Calculated properties

tungstenite (WS2) in P6_3/mmc by r²SCAN+rVV10, harmonic → ratio of the frequencies just above and just below the lowest phonon gap in r2SCAN (1 for a gapless spectrum) 1.58, r2SCAN zero-point vibrational energy 53.0 meV/atom, vibrational entropy S_vib at 298 K (r2SCAN) 66.9 J/(mol K); vs experiment: standard entropy 64.9 J/(mol K) (C7, 298.15 K)
K2Zn2AlAs3 in P3m1 by r²SCAN, harmonic → ratio of the frequencies just above and just below the lowest phonon gap in r2SCAN (1 for a gapless spectrum) 1, r2SCAN zero-point vibrational energy 28.9 meV/atom, vibrational entropy S_vib at 298 K (r2SCAN) 289.6 J/(mol K)
Ba(OH)2·H2O in Pm by r²SCAN+rVV10, harmonic → ratio of the frequencies just above and just below the lowest phonon gap in r2SCAN (1 for a gapless spectrum) 1.04, r2SCAN zero-point vibrational energy 177.2 meV/atom, vibrational entropy S_vib at 298 K (r2SCAN) 137.6 J/(mol K), C_V(298 K) from r2SCAN harmonic phonons 113.6 J/(mol K)
Na3AsF6 in Aem2 by r²SCAN+rVV10, harmonic → ratio of the frequencies just above and just below the lowest phonon gap in r2SCAN (1 for a gapless spectrum) 1.42, r2SCAN zero-point vibrational energy 46.2 meV/atom, vibrational entropy S_vib at 298 K (r2SCAN) 274 J/(mol K), C_V(298 K) from r2SCAN harmonic phonons 216 J/(mol K)
zinc blende CdTe, element: Te by r²SCAN, harmonic → ratio of the frequencies just above and just below the lowest phonon gap in r2SCAN (1 for a gapless spectrum) 1, r2SCAN zero-point vibrational energy 18.4 meV/atom, vibrational entropy S_vib at 298 K (r2SCAN) 95.4 J/(mol K), C_V(298 K) from r2SCAN harmonic phonons 48.8 J/(mol K), average vibrational frequency of Te (r2SCAN) 106 1/cm, square root of the one-axis MSD of tellurium atoms at 298 K calculated with the r²SCAN functional 0.131 Å; vs experiment: standard entropy 23 cal/(mol K) (300 K), heat capacity 49.2 J/(mol K) (cubic, 300 K)
CaRhH3 in Pm-3m by r²SCAN, harmonic → ratio of the frequencies just above and just below the lowest phonon gap in r2SCAN (1 for a gapless spectrum) 2.51, r2SCAN zero-point vibrational energy 117.1 meV/atom, vibrational entropy S_vib at 298 K (r2SCAN) 72.5 J/(mol K)
BaInPbH in P3m1, element: Ba by r²SCAN, harmonic → ratio of the frequencies just above and just below the lowest phonon gap in r2SCAN (1 for a gapless spectrum) 1.07, r2SCAN zero-point vibrational energy 47.5 meV/atom, vibrational entropy S_vib at 298 K (r2SCAN) 155.6 J/(mol K), average vibrational frequency of Ba (r2SCAN) 72 1/cm, barium mean force constant ⟨F⟩ calculated with r2SCAN 47 N/m, square root of the one-axis MSD of barium atoms at 0 K calculated with the r²SCAN functional 0.0439 Å
Rh2CuSi in Fm-3m by r²SCAN, harmonic → ratio of the frequencies just above and just below the lowest phonon gap in r2SCAN (1 for a gapless spectrum) 1, r2SCAN zero-point vibrational energy 37.4 meV/atom, vibrational entropy S_vib at 298 K (r2SCAN) 114.8 J/(mol K)
Lu2TeO6 in P2_12_12 by r²SCAN+rVV10, harmonic → ratio of the frequencies just above and just below the lowest phonon gap in r2SCAN (1 for a gapless spectrum) 1.03, r2SCAN zero-point vibrational energy 67.7 meV/atom, vibrational entropy S_vib at 298 K (r2SCAN) 184.5 J/(mol K)
ScH2(BH4) in Pban by r²SCAN+rVV10, harmonic → ratio of the frequencies just above and just below the lowest phonon gap in r2SCAN (1 for a gapless spectrum) 1.34, r2SCAN zero-point vibrational energy 191.0 meV/atom, vibrational entropy S_vib at 298 K (r2SCAN) 62.4 J/(mol K), C_V(298 K) from r2SCAN harmonic phonons 75.2 J/(mol K)
Ca2PbSnSe4 in Cmmm by r²SCAN+rVV10, harmonic → ratio of the frequencies just above and just below the lowest phonon gap in r2SCAN (1 for a gapless spectrum) 1, r2SCAN zero-point vibrational energy 21.7 meV/atom, vibrational entropy S_vib at 298 K (r2SCAN) 334.4 J/(mol K)
CsCuWSe4 in I-4, element: Cs by r²SCAN+rVV10, harmonic → ratio of the frequencies just above and just below the lowest phonon gap in r2SCAN (1 for a gapless spectrum) 1.11, r2SCAN zero-point vibrational energy 25.7 meV/atom, vibrational entropy S_vib at 298 K (r2SCAN) 293.3 J/(mol K), average vibrational frequency of Cs (r2SCAN) 53 1/cm, cesium mean force constant ⟨F⟩ calculated with r2SCAN 23 N/m, square root of the one-axis MSD of cesium atoms at 0 K calculated with the r²SCAN functional 0.0511 Å
GaSe in C2/m by r²SCAN+rVV10, harmonic → ratio of the frequencies just above and just below the lowest phonon gap in r2SCAN (1 for a gapless spectrum) 1.1, r2SCAN zero-point vibrational energy 30.1 meV/atom, vibrational entropy S_vib at 298 K (r2SCAN) 71.0 J/(mol K); vs experiment: GaSe (P-6m2): standard entropy 71.7 J/(mol K) (298 K, low-temperature calorimetry)